Computed values

| compound | space group | system | theory | calculated E_gap [eV] | experimental value |
|---|---|---|---|---|---|
| BaMgYTaO6 | F-43m | on the lattice of BaMgLaTaO6 | B1WC | 4.4 | - |
| Fe1 Rh1 Zr2 | Fm-3m | - | r2SCAN | 0.0 | - |
| Cu1 Rb1 Se3 Zr1 | Cmcm | lattice parameters and atomic positions from r2SCAN+rVV10 | HSE06 | 1.0 | band gap = 0.95 eV (diffuse reflectance) |
| TlP4N7 | Pmn21 | - | HSE06 | 4.7 | - |
| Ba3 Bi4 Pd2 | C2/m | - | r2SCAN+rVV10 | 0.0 | - |
| C15 ScNi₂ | - | - | r2SCAN | 0.0 | - |
| Al1 La3 Sn3 | C2/m | - | HSE06 | 0.0 | - |
| Cl9 Cs3 Mn2 Na1 | P-3m1 | - | HSE06 | 0.0 | - |
| CaY2SnO6 | R3 | +4.5% biaxial strain in the (10-10) plane, other dimensions held | r2SCAN+rVV10 | 3.7 | - |
| ordered Mg₀.₂₅Cd₀.₅Zn₀.₂₅Te | I-4 | - | GW (G₀W₀@r2SCAN) | 2.5 | - |
| ordered SnSi₁.₅Ge₀.₅C₂ | R3m | P = 4.5 GPa | HSE06 | 0.0 | - |
| Rh3PtGa2 | P-3m1 | on the lattice of Rh3NiGa2 | HSE06 | 0.0 | - |
| Ac2 Ag1 Ir1 O8 | P-1 | - | HSE06 | 1.0 | - |
| N2 Ra1 Th1 | P6₃/mmc | - | HSE06 | 1.2 | - |
| Sb2 Zn1 | P4₃2₁2 | - | HSE06 | 0.7 | - |
| Cr1 P1 Pt5 | P4/mmm | ferromagnetic (110) planes stacked antiferromagnetically | PBEsol+SOC | 0.0 | - |
| Ni6 Pd2 Sb1 Sn3 | Pmm2 | uniaxial [001] strain of +1% | HSE06 | 0.0 | - |
| As2 Sc3 Se1 | P-3m1 | +1.5% strain along the [11-20] axis, no transverse cell relaxation | r2SCAN | 0.0 | - |
| B7 N6 P1 | R3m | - | rSCAN | 0.0 | - |
| Ca6Pt5Au | Immm | - | HISS | 0.0 | - |
| Ba1 La1 S2 | C2/m | - | PBEsol | 0.0 | - |
| O1 Ra2 Sb2 Zn2 | P6₃/mmc | - | r2SCAN+rVV10 | 0.8 | - |
| AuAgCl6 | P312 | +1.12% shear strain between [0001] and [1-100] | PBE0 | 1.5 | - |
| HgGeSe | P3m1 | - | HSE06 | 0.3 | - |